| crystal | symmetry | theory | remark | α_V/3 (300 K) [10⁻⁶/K] | Grüneisen coefficient at a temperature of 300 K | molar heat capacity at constant pressure and 300 K [J/(mol K)] | entropy at 298.15 K [J/(mol K)] | experiment |
|---|---|---|---|---|---|---|---|---|
| MgCd3Se4 | P-43m | GGA-PBEsol | - | 3.751 | 0.404 | 190.64 | 324.72 | - |
| Cu2AlInSe4 | I-4 | PET-OMAD-S (machine-learned potential) | - | 6.596 | 0.744 | 188.72 | 299.28 | - |
| rock-salt CaSe | Fm-3m | r²SCAN | - | 14.01 | 1.458 | 48.40 | 68.96 | heat capacity = 48.1 J/(mol K) (B1, 298.15 K), standard entropy = 67 J/(mol K) (single crystal, 298 K) |
| cubic silver(I) iodide (AgI) | Fm-3m | PET-OMAD-S (machine-learned potential) | - | 35.15 | 3.002 | 54.10 | 111.06 | AgI (hexagonal, P63mc): heat capacity = 13.01 cal/(mol K) (298 K); AgI (iodargyrite, P63mc): standard entropy = 115.5 J/(mol K) (298 K); AgI (phase not stated): linear thermal expansion coefficient = -2.5 10⁻⁶/K |
| rock salt scandium monophosphide (ScP) | Fm-3m | LDA | - | 9.111 | 1.463 | 44.40 | 44.54 | - |
| Li2HF | C2/m | GGA-PBEsol | doubtful | 30.54 | 1.393 | 69.44 | 53.64 | - |
| fcc iridium (Ir) | - | PET-OMAD-S (machine-learned potential) | - | 6.951 | 2.847 | 24.30 | 34.30 | linear thermal expansion coefficient = 6.8 10⁻⁶/K (approximate design value), Grüneisen parameter = 1.97, heat capacity = 25.6 J/(mol K) (A1 (fcc), 298 K), standard entropy = 8.5 cal/(mol K) (298 K) |
| tetragonal Ni1 O2 Pd1 | I4_122 | GGA-PBEsol | - | 5.487 | 1.058 | 76.60 | 75.08 | - |
| MgBe3P2N6 | P1 | r²SCAN | - | 4.332 | 1.056 | 160.3 | 97.08 | - |
| rhombohedral B2 Lu1 O6 Sc1 | R-3 | GGA-PBEsol | - | 3.566 | 0.660 | 162.3 | 159.6 | - |
| tetragonal O1 Pd4 S3 | I-42m | r²SCAN | - | 4.782 | 0.756 | 173.52 | 212.24 | - |
| rock salt zirconium monophosphide (ZrP) | - | PET-OMAD-S (machine-learned potential) | - | 10.05 | 2.023 | 45.40 | 57.58 | - |
| Mo3CP2 | R32 | PET-OMAD-S (machine-learned potential) | - | 5.504 | 1.574 | 122.88 | 114.30 | - |
| hexagonal Ir7 Ru1 | P-6m2 | GGA-PBEsol | - | 6.207 | 2.457 | 199.52 | 282.56 | - |
| rock salt tin monotelluride (SnTe) | - | LDA | - | 17.03 | 2.024 | 50.68 | 98.44 | linear thermal expansion coefficient = 21 10⁻⁶/K (cubic, 270 K), heat capacity = 12 cal/(mol K) (NaCl type, 300 K), standard entropy = 101 J/(mol K) (298 K) |
| B2 RuAl | Pm-3m | r²SCAN | - | 7.667 | 1.813 | 45.80 | 50.20 | - |
| Ga5P2As3 | I-4m2 | r²SCAN | - | 5.250 | 0.715 | 226.9 | 300.9 | - |
| Sc2AlN3 | Pmmn | GGA-PBEsol | - | 9.005 | 2.047 | 111.78 | 88.44 | - |
| tetragonal Cu1 Ir1 Y2 | P4/mmm | GGA-PBEsol | - | 10.77 | 1.704 | 100.12 | 166.44 | - |
| hexagonal aluminium diboride (AlB2) | P6/mmm | GGA-PBEsol | - | 9.203 | 1.626 | 48.66 | 35.73 | heat capacity = 43.64 J/(mol K) (298.15 K), standard entropy = 34.73 J/(mol K) (298.15 K) |
| scheelite-type SrMoO4 | I41/a | GGA-PBEsol | - | 12.57 | 1.220 | 116.70 | 136.02 | linear thermal expansion coefficient = 11.5 10⁻⁶/K (powder, 298 to 1273 K, high-temperature X-ray diffraction), Grüneisen parameter = 0.995 (298 K, Hill average from single-crystal elastic constants, ultrasonic pulse), heat capacity = 116.7 J/(mol K) (298.15 K, low-temperature calorimetry), standard entropy = 136.6 J/(mol K) (298.15 K, low-temperature calorimetry) |
| monoclinic AlGaO3 | C2/m | r²SCAN | - | 4.607 | 0.954 | 85.45 | 71.25 | - |
| tetragonal Ga2 S2 Se1 | I4_1md | r²SCAN | - | 7.583 | 0.477 | 113.05 | 158.15 | - |
| tetragonal La1 O8 V2 Y1 | I-4m2 | GGA-PBEsol | - | 3.646 | 0.601 | 226.2 | 245.3 | - |
| NbNi3 | Fmmm | PET-OMAD-S (machine-learned potential) | - | 10.70 | 2.101 | 94.52 | 113.92 | - |
| rhombohedral Os1 Ru3 Se8 | R-3 | r²SCAN | - | 7.280 | 1.581 | 277.9 | 328.4 | - |
| TiIr3 | R-3m | GGA-PBEsol | - | 6.552 | 2.287 | 97.32 | 130.68 | - |
| Ti3AlC | Pm-3m | r²SCAN | - | 6.262 | 1.281 | 104.35 | 108.35 | - |
| Sc4Pt4BiSb3 | P-43m | PET-OMAD-S (machine-learned potential) | - | 8.852 | 1.627 | 288.2 | 431.0 | - |
| cubic Al3 Ru4 Sn1 | Im-3m | GGA-PBEsol | - | 8.252 | 1.973 | 187.44 | 218.08 | - |
| orthorhombic Ca1 O3 Pt1 | Cmcm | GGA-PBEsol | - | 7.514 | 1.336 | 95.60 | 90.90 | Grüneisen parameter = 1.16 (291 K, expansion and compression by neutron powder diffraction) |
| cubic Ca4 F3 H5 | P-43m | PET-OMAD-S (machine-learned potential) | - | 14.60 | 1.299 | 199.1 | 203.9 | - |